Simulation summary

Ca$_2$NiC$_4$ (Ibam, #72) / DFT-r2SCAN / energy of formation: -0.1 eV/atom
Pt5Cu6 (P1) / DFT-r2SCAN / energy of formation: -0.1 eV/atom
LaScOS$_2$ (P4/nmm, #129) / MS0 / energy of formation: -2.7 eV/atom
AgPtAuO$_2$ (P2/m, #10) / DFT-r2SCAN / energy of formation: -0.2 eV/atom
Mg$_9$InAl$_2$ (P4/mmm, #123) / DFT-r2SCAN / energy of formation: 0.0 eV/atom
BaCrO$_4$ (Pnma, #62) / DFT-r2SCAN / energy of formation: -2.6 eV/atom; vs experimental value: formation enthalpy -1446 kJ/mol
Cu3Ru4O12 (Im-3) / DFT-r2SCAN / energy of formation: -1.0 eV/atom
Y$_5$Sn$_3$ (P6$_3$/mcm, #193) / PBE+D3 / energy of formation: -0.8 eV/atom; vs experimental value: formation enthalpy -582.4 kJ/mol (calorimetry)
Mn$_2$PtAuSb$_2$ (R3m, #160) / DFT-r2SCAN / energy of formation: -0.4 eV/atom
MoSbS$_4$ (P1, #1) / r2SCAN+rVV10 / energy of formation: -0.6 eV/atom
BaGa$_2$Te$_4$ (P4/nbm, #125) / r2SCAN+rVV10 / energy of formation: -0.9 eV/atom
La$_2$GaTe (Cmcm, #63) / r2SCAN+D4 / energy of formation: -1.3 eV/atom
Ge (Fm$\bar{3}$m, #225), spin polarization neglected / DFT-r2SCAN / energy of formation: 0.6 eV/atom
SrPd$_2$Ag$_3$ (P6/mmm, #191) / DFT-r2SCAN / energy of formation: -0.3 eV/atom
PtCu$_4$ (I4/m, #87) / PET-OMat-S (machine-learned potential) / energy of formation: -0.1 eV/atom
K$_2$Na$_2$SnO$_4$ (C2/m, #12) / DFT-HSE06 / energy of formation: -1.4 eV/atom
W3B2 (P4/mbm) / DFT-r2SCAN / energy of formation: -0.3 eV/atom
Rb$_2$KCu$_3$Cl$_6$ (C2/m, #12) / DFT-PBEsol / energy of formation: -1.2 eV/atom
Ca$_8$Zr$_3$OsO$_{16}$ (C2/m, #12) / DFT-r2SCAN / energy of formation: -3.2 eV/atom
Ge$_2$SeTe (Cm, #8) / rev-vdW-DF2 / energy of formation: -0.1 eV/atom
YTi$_2$Ge$_2$ (I4/mmm, #139) / DFT-r2SCAN / energy of formation: -0.8 eV/atom
BaPt$_2$Sb$_2$ (I4/mmm, #139) / MS2 (remark: doubtful: it includes the strain energy of another functional's geometry) / energy of formation: -0.7 eV/atom
CsV3[BP2O8(OH)2]2·2H2O (C2/m) / r2SCAN+U / energy of formation: -2.2 eV/atom
MgNi$_2$(PO$_4$)$_2$ (C2/c, #15) / r2SCAN+U / energy of formation: -2.3 eV/atom